DFT results

[DFT-r2SCAN] potassium yttrium beryllium selenide (KYBeSe3) (space group Cmcm), carriers: holes, per-atom: 0.1: logarithmic mean energy of the phonons that couple with 0.1 holes per atom in r2SCAN = 10.9 meV
[r2SCAN, of the electrons alone, at long wavelengths] Li2SbO(BO3) (space group Cc): refractive index = 1.660, birefringence = 0.171
[r2SCAN+rVV10] cesium scandium bromide (CsScBr3) (space group P63/mmc): density = 4.31 g/cm³, cohesive energy = 3.83 eV/atom, states at Fermi level = 0.114 per eV per atom
[DFT-PBE] rutile-type RhO2, external pressure of 3 GPa: calculated band gap = 0.00 eV
[DFT-r2SCAN] β-Sn (space group I41/amd), +0.8% biaxial strain in the (001) plane (remark: doubtful): energy relative to the unstrained cell = 1.071 meV/atom
[DFT-PBEsol] pyrite-type IrO2: density of states within about 0.4 eV of the Fermi level = 0.610 states/eV per atom
[DFT-r2SCAN] calcium tin fluoride (CaSnF6) (space group Fm-3m), in the unit cell of CaPbF6: calculated band gap = 6.26 eV
[SevenNet-0 (machine-learned potential)] TiIrAl2 (space group I-4m2): energy of formation = -0.77 eV/atom
[a calculation of effective masses (r2SCAN on HSE06's structure, without spin-orbit coupling)] ZnGeAsP (space group Cc): mean hole mass = 0.35 mₑ, density-of-states mass of the electrons = 0.43 mₑ, electron mass in the lightest direction = 0.16 mₑ, electron mass in the heaviest direction = 0.34 mₑ, electrons' distance to the next band at their edge = 0.11 eV, density-of-states mass of the holes = 0.39 mₑ
[DFT-PBEsol] NaCl-type BaTe, -0.75% [001] uniaxial strain: lowest optical phonon at the zone centre (negative if imaginary) = 94.07 cm⁻¹, mean lattice thermal conductivity at 300 K = 8.202 W/(m K), lattice thermal conductivity across the c axis at 300 K = 7.878 W/(m K), lattice thermal conductivity along the c axis at 300 K = 8.849 W/(m K), mean lattice thermal conductivity at 300 K with a single isotope of each element = 8.428 W/(m K)
[DFT-HSE06] BaSb2Se2S2 (space group P-1): calculated band gap = 0.81 eV
[DFT-r2SCAN] intermetallic ThFe2Al3 (space group Cmmm): energy of formation = -0.31 eV/atom
[r2SCAN+rVV10] Lu2GeS4 (space group C2/m): net moment = 0.00 μB/atom
[DFT-HSE06] Hf2O(PO4)2 (space group Cmce): static permittivity = 9.7
[DFT-r2SCAN] LiMgBO3 (space group C2/c): volume = 9.4 Å³/atom
[r2SCAN+rVV10] Ca2CdCl6 (space group C2/c): density = 2.95 g/cm³, energy above competing phases = 71 meV/atom, cohesive energy = 3.79 eV/atom
[r2SCAN+D4] niobium bromide (NbBr4) (space group C2/m): volume = 29.6 Å³/atom; vs experiment: volume = 28.93 Å³/atom (298 K, diffraction)
[DFT-PBEsol] HfZrV2N4 (space group Cmmm), on the lattice of HfZrTi2N4: density of states within about 0.2 eV of the Fermi level = 0.752 states/eV per atom, spin polarisation near the Fermi level = 43.67 %, largest spin moment on one atom = 0.928 μB
[DFT-r2SCAN] VTiSi4 (space group F222): lowest optical phonon at the zone centre (negative if imaginary) = 193.8 cm⁻¹
[r2SCAN+rVV10] ThCuTlPo3 (space group Cmcm): density = 9.32 g/cm³, cohesive energy = 3.97 eV/atom
[DFT-r2SCAN] potassium lithium oxide (KLiO) (space group Cmce), temperature: 300, carriers: electrons, doping: 19: electrons' deformation potential = 2.6 eV, electronic permittivity, as AMSET was given it = 2.8, static permittivity, as AMSET was given it = 9.3, polar phonon's effective energy = 42 meV, longitudinal modulus, as AMSET was given it = 59 GPa
[DFT-r2SCAN] strontium beryllium silicide (Sr2BeSi3) (space group P3m1): density = 3.33 g/cm³, energy above competing phases = 79 meV/atom, cohesive energy = 3.94 eV/atom, states at Fermi level = 0.25 per eV per atom
[DFT-PBEsol] Al2PAs (space group R3m): elastic constant C13 = 42.18 GPa, elastic constant C33 = 153.3 GPa, elastic constant C44 = 37.41 GPa, Poisson's ratio (Hill average) = 0.273, Vickers hardness (empirical estimate) = 6.415 GPa, longitudinal speed of sound in a polycrystal = 6.659 km/s
[DFT-r2SCAN] KNa(N3)2 (space group P4/nbm): density = 2.11 g/cm³, energy above competing phases = 17 meV/atom, cohesive energy = 3.98 eV/atom